RbCuO2 (Cmcm) by HSE => V/N 19.7 Å^3/atom; vs observed: volume = 19.50 Å³/atom (diffraction)
Al4 Ca1 Ga3 (P4/mmm) by r²SCAN => V/N 19.5 Å^3/atom
Ca2Ag6Sn (C2/m) by r²SCAN => V/N 21.7 Å^3/atom
InMg5 (P4/mmm) by BEEF-vdW => V/N 23.4 Å^3/atom